| Compound | Space group | Case | Method | Remark | Result | experiment |
|---|---|---|---|---|---|---|
| MoTe2(001) (P2_1/m)/Se(10-10) (P3_121) interface | - | - | r²SCAN+rVV10 | - | shortest nearest-neighbor distance across the interface 3.49 angstrom; interface dipole potential -0.07 eV | - |
| Zr4CS | C2/m | - | DFT-r2SCAN | elastically unstable | stiffness coefficient c46 -19.2 GPa | - |
| RbNaGa2H8 | R-3 | - | DFT-HSE06 | - | calculated direct band gap 6.50 eV; calculated band gap with SOC 6.30 eV | - |
| KFe2Al3Si2O10(OH)2 | P1 | - | DFT-HSE06 | - | largest sphere-integrated Fe moment magnitude 3.48 μ_B | - |
| SrZn(CN2)2 | Cmcm | - | DFT-r2SCAN | - | Zn 3d orbital occupancy per atom 9.9; occupied Zn 3d band centre relative to the VBM -5.55 eV; C 2p orbital occupancy per atom 1.9; occupied C 2p band centre relative to the VBM -4.91 eV; N 2p orbital occupancy per atom 4.2; occupied N 2p band centre relative to the VBM -3.56 eV | - |
| TcIn7Ga24P32 | P-43m | - | r²SCANh | - | calculated VBM–CBM gap 1.5 eV | - |
| HfNbV | Imma | - | DFT-r2SCAN | - | unsigned quadrupole coupling constant (QCC) of Nb 72.6 MHz; highest NQR transition frequency for Nb 11.2 MHz; Vzz(V) -2.88 ×10²¹ V/m²; EFG asymmetry (V) 0.17; unsigned quadrupole coupling constant (QCC) of V 3.62 MHz; highest NQR transition frequency for V 0.774 MHz | - |
| LuGaO3 | P6_3cm | T = 600 K | DFT-r2SCAN | - | phononic part of the thermal conductivity for heat flow along the crystallographic a axis 6.6 W m⁻¹ K⁻¹; lattice thermal conductivity along [010] 6.6 W m⁻¹ K⁻¹; lattice thermal conductivity along the c axis 8.0 W m⁻¹ K⁻¹ | - |
| Y3Sc5S8 | R-3m | - | DFT-r2SCAN | - | resistivity × MFP, worst axis 10.5 ×10⁻¹⁶ Ω m² | - |
| Cs2VTeSe2 | C2/m | - | DFT-HSE06 | - | calculated direct band gap 2.02 eV; calculated band gap with SOC 1.98 eV | - |
| LiLaO2 | P4/nmm | - | DFT (LDA) | - | calculated Eg^dir 1.201 eV | - |
| α-LiAlO2 | R-3m | - | DFT-r2SCAN | - | Vzz(Li) 0.013 ×10²¹ V/m²; EFG asymmetry (Li) 0.00; unsigned quadrupole coupling constant (QCC) of Li 0.012 MHz; highest NQR transition frequency for Li 0.006 MHz; Vzz(Al) 0.60 ×10²¹ V/m²; EFG asymmetry (Al) 0.00 | LiAlO2 (P41212): field gradient asymmetry 0.69 (for Li, by nuclear magnetic resonance, on a single crystal), quadrupole coupling 0.115 MHz (for Li, for ⁷Li, by nuclear magnetic resonance, on a single crystal), field gradient asymmetry 0.656 (for Al, by nuclear magnetic resonance, on a single crystal) |
| Ni6OF11 | P1 | - | r²SCAN+U | - | energy separation to the next valence band of the same spin 0.10 eV | - |
| LaPt2Cu2 | P4/mmm | - | DFT-PBEsol | - | elastic stiffness c33 216.9 GPa; elastic stiffness c44 36.44 GPa; polarization-averaged intraband plasma energy 4.380 eV; ab-plane unscreened plasma frequency 4.715 eV; ħω_p,c 3.617 eV; bulk resistivity × MFP, directional mean 16.33 10⁻¹⁶ Ω m² | - |
| PbYF7 | P2_1 | - | DFT-r2SCAN | the crystal is unstable | energy required to liberate one F2 molecule 2.22 eV per molecule | - |
| Sr(ClO4)2·4H2O | P-1 | hole-type charge carriers | r²SCAN + SOC | The holes are so heavy that they may hop rather than move in bands, which the calculation assumes | thermopower S with 1e+18 carriers/cm³ at room temperature 760 μV K⁻¹; thermopower S with 1e+19 carriers/cm³ at room temperature 562 μV K⁻¹; thermopower S with 1e+20 carriers/cm³ at room temperature 364 μV K⁻¹; thermopower S with 1e+21 carriers/cm³ at room temperature 171 μV K⁻¹ | - |
| C18H8N4O2 | C2/m | pressurized to 2 GPa | vdW-DF3-opt2 | doubtful | electron effective mass m* 1.20 m_e | - |
| Ti6InSb | Amm2 | - | DFT-r2SCAN | - | mean atoms-in-molecules (AIM) charge on Ti 0.56 e; mean atoms-in-molecules (AIM) charge on In -1.54 e; mean atoms-in-molecules (AIM) charge on Sb -1.81 e | - |
| P21/m TiS3(001) on Cmcm TlI(010) | - | - | r²SCAN+rVV10 with HSE06 band edges | - | ΔEv (film relative to the substrate) -0.611 eV; ΔEc (film relative to the substrate) -1.77 eV | - |
| cadmium disulfate | P2_1/c | - | DFT-r2SCAN | - | stiffness coefficient c11 39.6 GPa; stiffness coefficient c12 17.7 GPa; stiffness coefficient c13 5.2 GPa; stiffness coefficient c22 46.6 GPa; stiffness coefficient c23 10.0 GPa; stiffness coefficient c33 38.5 GPa | - |
| SrPd3Ag9 | C2/m | - | DFT-r2SCAN | - | shortest Pd–Ag distance 2.71 angstrom; Ag–Ag nearest-neighbor distance 2.72 angstrom; shortest Sr–Ag distance 3.30 angstrom | - |
| fergusonite YNbO4 | C2/c | -2.25% biaxial strain in the (010) plane | DFT-HSE06 | - | a-axis length 6.875 angstrom; length of lattice vector b 11.15 angstrom; lattice constant c 4.952 angstrom; density 5.734 g cm⁻³; average nearest-neighbour interatomic distance 1.929 angstrom; distance from niobium to the closest atom in its first coordination shell 1.837 angstrom | YNbO4 (C2/c): a = 7.645, b = 10.999, c = 5.317 Å (structure refinement by Weitzel & Schröcke, on the paper's own axes); unstrained YNbO4 (β-fergusonite, C2/c): density 5.57 g/cm³ (calculated from cell) |
| FeCo6Zn | P-6m2 | - | DFT-r2SCAN | - | imaginary part of the dielectric constant due to interband transitions at 3 eV 13; imaginary part of the dielectric constant due to interband transitions at 5 eV 5.0 | - |
| CoPt2Zn8 | Immm | - | DFT-r2SCAN | - | DOS(EF) 0.30 per eV per atom | - |
| Ba2HfTe2S2 | I4/mmm | T = 300 K | r²SCAN+rVV10 | - | median MFP of heat-carrying phonons 22 nm; median velocity of the phonons responsible for heat conduction 1.8 km s⁻¹; κ-weighted median phonon relaxation time 11 ps | - |
| SrMn2(P2O7)2 | P-1 | T = 600 K | r²SCAN+U | - | median MFP of heat-carrying phonons 3.5 nm; median velocity of the phonons responsible for heat conduction 2.8 km s⁻¹; κ-weighted median phonon relaxation time 1.4 ps | - |
| calcium selenogallate | Cccm | - | r²SCAN + SOC | - | valence-band spin-splitting energy 0.00 meV; valence-band spin-splitting strength αv 0.00 eV Å; spin splitting ΔCB 0.00 meV; linear spin-splitting coefficient of the conduction band 0.00 eV Å | - |
| C7H9N | Fdd2 | pressurized to 0.5 GPa | DD-r²SCANH | - | calculated VBM–CBM gap 7.1 eV | - |
| TaSi2(0001) (P6_422)/Bi2Se3(0001) (R-3m) interface | - | - | r²SCAN+rVV10 | - | shortest nearest-neighbor distance across the interface 2.60 angstrom; interface dipole potential -0.34 eV | - |
| KAg3SnSe4 | P-43m | - | GAM | - | electron effective mass m* 0.22 m_e | - |
| YZrRuIr | F-43m | - | DFT-r2SCAN | - | CIELAB lightness 74; CIE 1976 a* coordinate 3; yellowness (b*) 8; metric chroma C*ab 9 | - |
| defect chalcopyrite zinc gallium telluride | - | substitutional neodymium impurity at the zinc site (NdZn), at the chemical potential limit most favorable to the defect | r²SCAN+rVV10 with HSE06 band edges | - | midgap formation energy 2.04 eV | - |